{"formula": "RhZr", "sg": "Pnma, no. 62", "xc": "DFT-r2SCAN", "reflectance (450 nm) [%]": 51, "reflectance (550 nm) [%]": 51, "reflectance (633 nm) [%]": 51, "reflectance (650 nm) [%]": 52}
{"formula": "Tl2BrF3", "sg": "C2/m", "xc": "r²SCAN+rVV10", "electrons per atom (filled shells, F 2p)": 5.6, "band centre from the valence band top (filled shells, F 2p) [eV]": -2.94}
{"formula": "Cu10Co4MnSn5S20", "sg": "I-4", "xc": "DFT-r2SCAN", "field gradient Vzz (Mn) [×10²¹ V/m²]": -0.88, "field gradient's asymmetry (Mn)": 0.00, "quadrupole coupling size (Mn) [MHz]": 7.02, "highest NQR line (Mn) [MHz]": 2.11}
{"formula": "Cr2Rh3Ru3Zn4", "sg": "Pmmm, no. 47", "case": "1 + 1 superlattice", "xc": "SCAN+rVV10", "net moment [μB per atom]": 0.36}
{"formula": "As2Se2Te", "sg": "C2/m, no. 12", "xc": "r²SCAN+SOC", "remark": "The undoped crystal's own electrons and holes change the coefficient by 10 μV/K or more up to 10¹⁸ per cm³ at 600 K and up to 10¹⁹ at 900 K, and the second set's often at heavier doping and lower temperature too. Those values, of which some even have their sign reversed, hang on the gap, and on giving electrons and holes the same relaxation time. r2SCAN usually makes a gap too narrow. HSE06 gives these bands a gap of 0.91 eV", "undoped conductivity over relaxation time (best conducting, 600 K) [×10¹⁸ per Ω m s]": 0.025, "undoped conductivity over relaxation time (best conducting, 900 K) [×10¹⁸ per Ω m s]": 0.41, "undoped conductivity over relaxation time (second, 600 K) [×10¹⁸ per Ω m s]": 0.014, "undoped conductivity over relaxation time (second, 900 K) [×10¹⁸ per Ω m s]": 0.21, "undoped conductivity over relaxation time (third, 600 K) [×10¹⁸ per Ω m s]": 0.0033, "undoped conductivity over relaxation time (third, 900 K) [×10¹⁸ per Ω m s]": 0.072}
{"formula": "Ga2SSi", "sg": "I-42d, no. 122", "xc": "PET-OMAD-S+D3(BJ) (machine-learned potential)", "bulk modulus [GPa]": 68}
{"formula": "Be2SnF8", "sg": "Pbam", "xc": "DFT-r2SCAN", "density [g/cm³]": 3.53, "energy above competing phases [meV/atom]": 2, "cohesive energy [eV/atom]": 4.73}
{"formula": "Ga7N2P5", "sg": "I-4m2", "case": "+1.5% uniaxial strain along [001]", "xc": "PET-OMat-S (machine-learned potential)", "energy relative to the unstrained cell [meV/atom]": 1.317, "uniaxial stress, positive in tension [GPa]": 1.567}
{"formula": "magnesium metasilicate", "sg": "Ibam, no. 72", "xc": "DFT-PBEsol", "mean electron mass [electron masses]": 0.49}
{"formula": "AlLa3NiS7", "sg": "P63, no. 173", "case": "substitutional gold impurity at the nickel site, 1 in 4", "xc": "DFT-r2SCAN", "remark": "not the ground state", "net spin moment of the cell [μB]": 5, "largest spin moment on one atom [μB]": 1.418}
{"formula": "Au5Mg4Nb2Pd", "sg": "I4/mmm, no. 139", "xc": "PET-OMat-S (machine-learned potential)", "energy of formation [eV per atom]": -0.44}
{"formula": "NaSi2O4(OH)·H2O", "sg": "Fdd2, no. 43", "xc": "DFT-r2SCAN", "electron density of states mass [m_e]": 0.50, "effective density of conduction states at 300 K [per cm³]": 9e+18, "distance to the next conduction band [eV]": 1.72, "hole mass [m_e]": 24, "hole density of states mass [m_e]": 19, "effective density of valence states at 300 K [per cm³]": 2.1e+21}
{"formula": "Au2Pt3 (01-15) surface", "sg": "R-3m, no. 166", "xc": "DFT-r2SCAN", "surface energy [J/m²]": 1.32}
{"formula": "potassium sodium hexafluorosilicate", "sg": "Pnma, no. 62", "xc": "DFT-r2SCAN", "volume [Å³ per atom]": 13.4, "expt.": "volume 13.94 Å³/atom (diffraction)"}
{"formula": "Br5Cs3Fe", "sg": "I4/mcm, no. 140", "xc": "r²SCAN+U+rVV10", "shear modulus [GPa]": 8.2, "Young's modulus [GPa]": 20.6, "Poisson ratio": 0.26, "density [g/cm³]": 4.14, "hydrostatic bulk modulus [GPa]": 14.0, "universal anisotropy index": 0.68}
{"formula": "MnO8P2SrZn", "sg": "P-1, no. 2", "case": "at 300 K", "xc": "r²SCAN+U", "median free path (heat carriers) [nm]": 24, "median speed (heat carriers) [km/s]": 2.8, "median lifetime (heat carriers) [ps]": 7.4}
{"formula": "KInP2S7", "sg": "C2", "case": "electrons", "xc": "HSE06+SOC", "highest power factor over relaxation time (300 K) [×10¹⁰ W/(m K² s)]": 9.1, "highest power factor over relaxation time (600 K) [×10¹⁰ W/(m K² s)]": 13, "highest power factor over relaxation time (900 K) [×10¹⁰ W/(m K² s)]": 13}
{"formula": "calcium ferrite-type strontium indate", "case": "neutral missing oxygen atom, site 4c at 0.48 0.25 0.28, O-rich", "xc": "DFT-r2SCAN", "unrelaxed formation energy [eV]": 4.82, "change of net moment [μB]": 0.0}
{"formula": "O24Sb3V7", "sg": "P1, no. 1", "xc": "r²SCAN+U shifted to the HSE06 gap", "calculated onset above band gap [eV]": 0.06, "onset of direct absorption at 10 per μm [eV]": 3.25, "direct absorption at 589 nm [per μm]": 0.00, "efficiency of an ideal solar cell 0.5 μm thick by direct absorption [%]": 12.3}
{"formula": "strontium thiocyanate", "sg": "C2/c, no. 15", "case": "p-type carriers", "xc": "r²SCAN+SOC", "highest power factor over relaxation time (300 K) [×10¹⁰ W/(m K² s)]": 13, "highest power factor over relaxation time (600 K) [×10¹⁰ W/(m K² s)]": 19, "highest power factor over relaxation time (900 K) [×10¹⁰ W/(m K² s)]": 22}
{"formula": "HfTa3O6", "sg": "R-3", "case": "temperature: 300", "xc": "DFT-r2SCAN", "lattice thermal conductivity along c at 300 K by the Boltzmann equation in r2SCAN [W/(m K)]": 14.34}
{"formula": "HfMn2Ta", "sg": "P4/mmm, no. 123", "xc": "DFT-PBEsol", "density of states within about 0.4 eV of the Fermi level [states/eV per atom]": 0.851, "spin polarisation near the Fermi level [%]": -16.66, "largest spin moment on one atom [μB]": 0.268}
{"formula": "AsCo2NY", "sg": "Cmcm, no. 63", "xc": "DFT-r2SCAN", "resistivity times mean free path along worst axis [×10⁻¹⁶ Ω m²]": 23.3}
{"formula": "AlInSb2", "sg": "I-42d, no. 122", "case": "conduction electrons", "xc": "HSE06+SOC", "Seebeck coefficient at 600 K (doping 1e+18 per cm³) [μV/K]": -474, "Seebeck coefficient at 600 K (doping 1e+19 per cm³) [μV/K]": -303, "Seebeck coefficient at 600 K (doping 1e+20 per cm³) [μV/K]": -160, "Seebeck coefficient at 600 K (doping 1e+21 per cm³) [μV/K]": -73}